First-principles data

ScGeTe4 (Cmc21), at 1.5 GPa by r2SCAN meta-GGA -> electronic density of states near the Fermi level (within about 0.4 eV) 0.380 states/eV per atom
V2Cu3Sb4 (P63/mmc) by r2SCAN meta-GGA -> formation energy from the elements -0.09 eV atom⁻¹
Be2ZnSe3 (Cc), (010) surface, 5.6 Å film by optB86b-vdW -> E_vac − E_CBM 3.85 eV
Si2N2O (Cmc21), Al on Si's site next to F on O's site by PBE0 -> pair binding energy (> 0 is attractive) for Al_{Si}′ + F_{O}^{•} ⇌ (Al_{Si}-F_{O})^{×} 1.57 eV, pair binding energy (> 0 is attractive) for Al_{Si}′ + F_{O}′ ⇌ (Al_{Si}-F_{O})′′ -0.43 eV
GaVO3 (P-1) by r2SCAN+U -> shear modulus μ 70 GPa, Young's modulus E 185 GPa
YAgNiF6 (P-31c) by r2SCAN+U (remark: has imaginary modes; without LO-TO splitting) -> highest Γ-point phonon frequency 462 cm-1
Ti4Au (Fmmm) by r2SCAN meta-GGA -> electronic density of states near the Fermi level (within about 0.2 eV) 1.189 states/eV per atom
In3AlN3Sb (P3m1) by PET-OMat-S (machine-learned potential) -> incompressibility 81 GPa
usovite (Ba2CaMgAl2F14) by HSE06 hybrid DFT -> theoretical Eg (direct) 9.75 eV, theoretical Eg^SOC 9.75 eV
Li2AgSbSe4 (I-4) by r2SCAN+rVV10 -> EFG Vzz (Se) 45.2 ×10²¹ V/m², η of the EFG at Se 0.21
olivine-type Mg2SiSe4 by r2SCAN meta-GGA -> electron DOS effective mass 0.59 m_e, effective density of states at the conduction band edge at 300 K 1.1e+19 per cm³, energy separation to the next conduction band 0.24 eV, effective mass of a hole (m*h) 0.93 m_e, hole DOS mass mdh 0.93 m_e, effective valence band density of states (300 K) 2.3e+19 per cm³
tetragonal TiAlN2 (001) [rock salt (100)] covered by orthorhombic VB (010), coincidence cell 3 by r2SCAN+rVV10 -> work of separation W_sep 3.00 J m⁻², smallest cross-interface atomic separation 2.26 Å, V_CPD 2.58 eV
ThCu5Hg (Pnma) by r2SCAN meta-GGA -> formation energy from the elements -0.17 eV atom⁻¹
ScPt2In7 (I4/mmm) by r2SCAN meta-GGA -> volume 22.1 Å3/atom
BaFe2Se3 (Pmc21) by r2SCAN+rVV10 -> incompressibility 40 GPa [measured: BaFe2Se3 (Pnma): bulk modulus 33 GPa (powder, synchrotron X-ray diffraction in a diamond anvil cell with helium)]
CrAuSn4 (P4/mcc) by r2SCAN meta-GGA -> density of states at the Fermi energy including spin-orbit interaction 0.40 per eV per atom
nitrogen (N) (P63/mmc) by r2SCAN+D3(BJ) (remark: doubtful: two programs disagree under rev-vdW-DF2) -> volume 20.1 Å3/atom
K3LuTa2O8 (P-3m1) by r2SCAN meta-GGA -> lowest zone-centre optic mode frequency (negative when imaginary) -27.55 cm-1, direction-averaged optical dielectric constant 3.015, orientationally averaged refractive index in the long-wavelength limit 1.736, birefringence Δn (ne − no) 0.034
SrFe3(P2O7)2 (P21/c), at 300 K by r2SCAN+U -> intragranular κ_lat along the a axis (grain size 100 nm) 2.4 W/(m·K), b-axis κph within one 100 nm crystallite 2.1 W/(m·K), lattice thermal conductivity κL of an individual 100 nm crystallite along the c axis 2.4 W/(m·K)
LiYbO2 (I41/amd), (103) surface, ending in Li over O and O by r2SCAN meta-GGA -> local moment on the ytterbium atoms nearest the surface 0.90 μ_B
YFe2GeSi (I4mm) by r2SCAN meta-GGA -> volume 16.1 Å3/atom
BaIn2O4 (P21/c), In_{Ba} defect, site 4e at 0.25 0.74 0.31, in the growth that favours it most by r2SCAN with HSE06 band edges (remark: further charges may be stable) -> defect formation energy at the valence band maximum (q = +1) -1.94 eV
ordered Sc0.25Al0.75N (Cm), Si_{Al} defect, site 2a at 0.49 0 0.49, in the growth that favours it most by r2SCAN with HSE06 band edges (remark: further charges may be stable) -> ΔHf (EF = E_VBM + Eg/2) -0.65 eV
AlHfOxNy glass (Al:Hf = 57:43, O:N = 95:5) by r2SCAN+rVV10 (remark: a learned potential made the glass) -> density d 6.46 g/cm^3